DFT results

Ho3Rh9Sn3Si2 [P-62m] was studied in r²SCAN, where its plasma frequency equals 2.41 eV, its rms Fermi velocity equals 4.51 ×10⁵ m/s, its resistivity times mean free path equals 42.1 ×10⁻¹⁶ Ω m², its lowest plasma frequency equals 1.34 eV, its highest plasma frequency equals 3.71 eV and its resistivity times mean free path along best axis equals 18.7 ×10⁻¹⁶ Ω m².
Ca5Pa3N8 [R-3m] was studied in r²SCAN, where its plasma frequency equals 1.62 eV, its rms Fermi velocity equals 1.80 ×10⁵ m/s, its resistivity times mean free path equals 38.4 ×10⁻¹⁶ Ω m², its lowest plasma frequency equals 1.42 eV, its highest plasma frequency equals 1.96 eV and its resistivity times mean free path along best axis equals 26.1 ×10⁻¹⁶ Ω m².
Within r²SCAN, La3CoPt intermetallic [P21/c, No. 14] is found to have a plasma frequency of 1.89 eV, a rms Fermi velocity of 2.18 ×10⁵ m/s, a resistivity times mean free path of 32.4 ×10⁻¹⁶ Ω m², a lowest plasma frequency of 1.75 eV, a highest plasma frequency of 2.05 eV and a resistivity times mean free path along best axis of 29.5 ×10⁻¹⁶ Ω m².
Ti2Co4Ga3 [P-3m1] was studied in r²SCAN, where its plasma frequency equals 2.41 eV, its rms Fermi velocity equals 2.86 ×10⁵ m/s, its resistivity times mean free path equals 28.2 ×10⁻¹⁶ Ω m², its lowest plasma frequency equals 2.25 eV, its highest plasma frequency equals 2.48 eV and its resistivity times mean free path along best axis equals 27.6 ×10⁻¹⁶ Ω m².
Ca3Zn3Ga8 intermetallic [Immm, No. 71] was studied in r²SCAN, where its plasma frequency equals 4.24 eV, its rms Fermi velocity equals 7.10 ×10⁵ m/s, its resistivity times mean free path equals 20.8 ×10⁻¹⁶ Ω m², its lowest plasma frequency equals 3.41 eV, its highest plasma frequency equals 4.78 eV and its resistivity times mean free path along best axis equals 18.1 ×10⁻¹⁶ Ω m².
Within r²SCAN, magnesium titanium selenide (MgTi4Se8) [C2/m, No. 12] is found to have a plasma frequency of 1.69 eV, a rms Fermi velocity of 2.17 ×10⁵ m/s, a resistivity times mean free path of 41.0 ×10⁻¹⁶ Ω m², a lowest plasma frequency of 0.61 eV, a highest plasma frequency of 2.16 eV and a resistivity times mean free path along best axis of 26.6 ×10⁻¹⁶ Ω m².
Within r²SCAN, TaPt6In intermetallic [P4/mmm, No. 123] is found to have a plasma frequency of 1.89 eV, a rms Fermi velocity of 3.81 ×10⁵ m/s, a resistivity times mean free path of 62.2 ×10⁻¹⁶ Ω m², a lowest plasma frequency of 1.80 eV, a highest plasma frequency of 2.05 eV and a resistivity times mean free path along best axis of 50.9 ×10⁻¹⁶ Ω m².
Within r²SCAN, Ag3In2Sn2 intermetallic [C2/m, No. 12] is found to have a plasma frequency of 5.60 eV, a rms Fermi velocity of 9.31 ×10⁵ m/s, a resistivity times mean free path of 16.0 ×10⁻¹⁶ Ω m², a lowest plasma frequency of 5.30 eV, a highest plasma frequency of 5.88 eV and a resistivity times mean free path along best axis of 14.4 ×10⁻¹⁶ Ω m².
Y2IrPd intermetallic [Fm-3m, No. 225] was studied in r²SCAN, where its plasma frequency equals 5.58 eV, its rms Fermi velocity equals 7.30 ×10⁵ m/s and its resistivity times mean free path equals 11.7 ×10⁻¹⁶ Ω m².
Within r²SCAN, scandium titanium nitride (Sc2Ti2N3) [C2/m, No. 12] is found to have a plasma frequency of 2.59 eV, a rms Fermi velocity of 2.79 ×10⁵ m/s, a resistivity times mean free path of 22.0 ×10⁻¹⁶ Ω m², a lowest plasma frequency of 2.12 eV, a highest plasma frequency of 3.01 eV and a resistivity times mean free path along best axis of 17.1 ×10⁻¹⁶ Ω m².
Within r²SCAN, zirconium iron ruthenium boride (Zr2FeRu5B2) [P4/mbm, No. 127] is found to have a plasma frequency of 2.39 eV, a rms Fermi velocity of 2.58 ×10⁵ m/s, a resistivity times mean free path of 23.9 ×10⁻¹⁶ Ω m², a lowest plasma frequency of 2.08 eV, a highest plasma frequency of 2.92 eV and a resistivity times mean free path along best axis of 16.6 ×10⁻¹⁶ Ω m².
Within r²SCAN, Y4Pd2Cu intermetallic [R-3m, No. 166] is found to have a plasma frequency of 3.70 eV, a rms Fermi velocity of 4.60 ×10⁵ m/s, a resistivity times mean free path of 17.2 ×10⁻¹⁶ Ω m², a lowest plasma frequency of 3.67 eV, a highest plasma frequency of 3.76 eV and a resistivity times mean free path along best axis of 16.2 ×10⁻¹⁶ Ω m².
Sr3YMg4 intermetallic [P4/mmm, No. 123] was studied in r²SCAN, where its plasma frequency equals 3.44 eV, its rms Fermi velocity equals 4.35 ×10⁵ m/s, its resistivity times mean free path equals 19.5 ×10⁻¹⁶ Ω m², its lowest plasma frequency equals 2.86 eV, its highest plasma frequency equals 3.69 eV and its resistivity times mean free path along best axis equals 17.6 ×10⁻¹⁶ Ω m².
Within r2SCAN+U, Cu3RuO6 [R-3] is found to have a plasma frequency of 0.58 eV, a rms Fermi velocity of 0.79 ×10⁵ m/s, a resistivity times mean free path of 123 ×10⁻¹⁶ Ω m², a lowest plasma frequency of 0.48 eV, a highest plasma frequency of 0.62 eV and a resistivity times mean free path along best axis of 106 ×10⁻¹⁶ Ω m².
La2Ni3PdGa2 intermetallic [P3m1, No. 156] was studied in r²SCAN, where its plasma frequency equals 4.47 eV, its rms Fermi velocity equals 4.68 ×10⁵ m/s, its resistivity times mean free path equals 12.5 ×10⁻¹⁶ Ω m², its lowest plasma frequency equals 3.29 eV, its highest plasma frequency equals 4.96 eV and its resistivity times mean free path along best axis equals 10.4 ×10⁻¹⁶ Ω m².
Y4PdZn intermetallic [F-43m, No. 216] was studied in r²SCAN, where its plasma frequency equals 1.51 eV, its rms Fermi velocity equals 1.59 ×10⁵ m/s and its resistivity times mean free path equals 38.4 ×10⁻¹⁶ Ω m².
Within r²SCAN, Ca6MgPd2 intermetallic [Immm, No. 71] is found to have a plasma frequency of 2.70 eV, a rms Fermi velocity of 3.62 ×10⁵ m/s, a resistivity times mean free path of 26.4 ×10⁻¹⁶ Ω m², a lowest plasma frequency of 2.43 eV, a highest plasma frequency of 2.85 eV and a resistivity times mean free path along best axis of 24.4 ×10⁻¹⁶ Ω m².
SrMgZn11 [C2/m] was studied in r²SCAN, where its plasma frequency equals 5.56 eV, its rms Fermi velocity equals 8.78 ×10⁵ m/s, its resistivity times mean free path equals 15.1 ×10⁻¹⁶ Ω m², its lowest plasma frequency equals 4.83 eV, its highest plasma frequency equals 6.73 eV and its resistivity times mean free path along best axis equals 11.4 ×10⁻¹⁶ Ω m².
Within r²SCAN, Sc2PtAl8 intermetallic [P4/mmm, No. 123] is found to have a plasma frequency of 4.78 eV, a rms Fermi velocity of 7.01 ×10⁵ m/s, a resistivity times mean free path of 16.1 ×10⁻¹⁶ Ω m², a lowest plasma frequency of 2.94 eV, a highest plasma frequency of 5.47 eV and a resistivity times mean free path along best axis of 12.8 ×10⁻¹⁶ Ω m².
yttrium palladium gold germanide (Y2PdAu3Ge4) [P-4m2, No. 115] was studied in r²SCAN, where its plasma frequency equals 3.81 eV, its rms Fermi velocity equals 5.31 ×10⁵ m/s, its resistivity times mean free path equals 19.2 ×10⁻¹⁶ Ω m², its lowest plasma frequency equals 2.90 eV, its highest plasma frequency equals 4.19 eV and its resistivity times mean free path along best axis equals 16.2 ×10⁻¹⁶ Ω m².
Tb10B2Br15 [P-1, No. 2] was studied in r2SCAN+rVV10, where its plasma frequency equals 1.12 eV, its rms Fermi velocity equals 2.09 ×10⁵ m/s, its resistivity times mean free path equals 85.5 ×10⁻¹⁶ Ω m², its lowest plasma frequency equals 0.66 eV, its highest plasma frequency equals 1.51 eV and its resistivity times mean free path along best axis equals 50.1 ×10⁻¹⁶ Ω m².
Within r²SCAN, barium iridium silver carbide (Ba2IrAgC) [P4/mmm, No. 123] is found to have a plasma frequency of 3.86 eV, a rms Fermi velocity of 5.47 ×10⁵ m/s, a resistivity times mean free path of 19.7 ×10⁻¹⁶ Ω m², a lowest plasma frequency of 2.38 eV, a highest plasma frequency of 5.79 eV and a resistivity times mean free path along best axis of 9.66 ×10⁻¹⁶ Ω m².
Within r²SCAN, zirconium nickel antimonide (Zr2NiSb2) [P63/mmc, No. 194] is found to have a plasma frequency of 2.11 eV, a rms Fermi velocity of 4.02 ×10⁵ m/s, a resistivity times mean free path of 47.7 ×10⁻¹⁶ Ω m², a lowest plasma frequency of 1.81 eV, a highest plasma frequency of 2.60 eV and a resistivity times mean free path along best axis of 32.8 ×10⁻¹⁶ Ω m².
Within r²SCAN, magnesium cobalt germanide (MgCo4Ge6) [I-42m, No. 121] is found to have a plasma frequency of 2.86 eV, a rms Fermi velocity of 4.24 ×10⁵ m/s, a resistivity times mean free path of 28.7 ×10⁻¹⁶ Ω m², a lowest plasma frequency of 1.76 eV, a highest plasma frequency of 3.27 eV and a resistivity times mean free path along best axis of 22.5 ×10⁻¹⁶ Ω m².
Within r²SCAN, calcium rhodium oxide (CaRhO3) [P6322, No. 182] is found to have a plasma frequency of 1.99 eV, a rms Fermi velocity of 2.61 ×10⁵ m/s, a resistivity times mean free path of 33.2 ×10⁻¹⁶ Ω m², a lowest plasma frequency of 0.16 eV, a highest plasma frequency of 3.44 eV and a resistivity times mean free path along best axis of 11.1 ×10⁻¹⁶ Ω m².
Within r²SCAN, Rh4IrCu [C2/m] is found to have a plasma frequency of 5.52 eV, a rms Fermi velocity of 3.29 ×10⁵ m/s, a resistivity times mean free path of 5.99 ×10⁻¹⁶ Ω m², a lowest plasma frequency of 4.51 eV, a highest plasma frequency of 6.49 eV and a resistivity times mean free path along best axis of 4.86 ×10⁻¹⁶ Ω m².
SrAu2Al2 intermetallic [I4/mmm, No. 139] was studied in r²SCAN, where its plasma frequency equals 6.19 eV, its rms Fermi velocity equals 8.24 ×10⁵ m/s, its resistivity times mean free path equals 11.1 ×10⁻¹⁶ Ω m², its lowest plasma frequency equals 5.87 eV, its highest plasma frequency equals 6.35 eV and its resistivity times mean free path along best axis equals 10.4 ×10⁻¹⁶ Ω m².
Nb5V intermetallic [C2/m, No. 12] was studied in r²SCAN, where its plasma frequency equals 3.94 eV, its rms Fermi velocity equals 3.00 ×10⁵ m/s, its resistivity times mean free path equals 10.8 ×10⁻¹⁶ Ω m², its lowest plasma frequency equals 3.71 eV, its highest plasma frequency equals 4.18 eV and its resistivity times mean free path along best axis equals 10.0 ×10⁻¹⁶ Ω m².
Within r²SCAN, LiCrN2 [Pna21] is found to have a plasma frequency of 1.46 eV, a rms Fermi velocity of 1.78 ×10⁵ m/s, a resistivity times mean free path of 43.8 ×10⁻¹⁶ Ω m², a lowest plasma frequency of 1.24 eV, a highest plasma frequency of 1.67 eV and a resistivity times mean free path along best axis of 33.4 ×10⁻¹⁶ Ω m².
Within r²SCAN, La8IrGa2 intermetallic [C2/m, No. 12] is found to have a plasma frequency of 2.17 eV, a rms Fermi velocity of 2.54 ×10⁵ m/s, a resistivity times mean free path of 28.5 ×10⁻¹⁶ Ω m², a lowest plasma frequency of 2.03 eV, a highest plasma frequency of 2.25 eV and a resistivity times mean free path along best axis of 26.0 ×10⁻¹⁶ Ω m².
Within r²SCAN, Sc4Rh3Ga intermetallic [P4/mmm, No. 123] is found to have a plasma frequency of 3.77 eV, a rms Fermi velocity of 5.20 ×10⁵ m/s, a resistivity times mean free path of 19.0 ×10⁻¹⁶ Ω m², a lowest plasma frequency of 3.76 eV, a highest plasma frequency of 3.80 eV and a resistivity times mean free path along best axis of 18.1 ×10⁻¹⁶ Ω m².
Experimentally, CaCo2As2 (I4/mmm) has a plasma energy of 3.22 eV (single crystal, in the basal plane, 300 K, ab-plane reflectance). calcium cobalt arsenide (CaCo2As2) [I4/mmm, No. 139] was studied in r²SCAN, where its plasma frequency equals 4.23 eV, its rms Fermi velocity equals 5.06 ×10⁵ m/s, its resistivity times mean free path equals 14.7 ×10⁻¹⁶ Ω m², its lowest plasma frequency equals 3.92 eV, its highest plasma frequency equals 4.78 eV and its resistivity times mean free path along best axis equals 12.5 ×10⁻¹⁶ Ω m².